Values from experiment

compound	volume of the conventional unit cell (measured)
Cs4Mg3H10 (Cmce, 68 atoms per cell, X-ray and neutron powder diffraction at ambient conditions)	1272 Å³, or 18.71 Å³ per atom
Rb2NiH12Se2O14 (P21/c, 62 atoms per cell, 293 K, diffraction)	716.6 Å³, or 11.56 Å³ per atom
SiO2 (P42/mnm, 6 atoms per cell, powder X-ray diffraction)	46.53 Å³, or 7.75 Å³ per atom
La3MnGaSe7 (P63, Z = 2, single crystal, 293 K, single-crystal X-ray diffraction)	616.3 Å³, or 25.68 Å³ per atom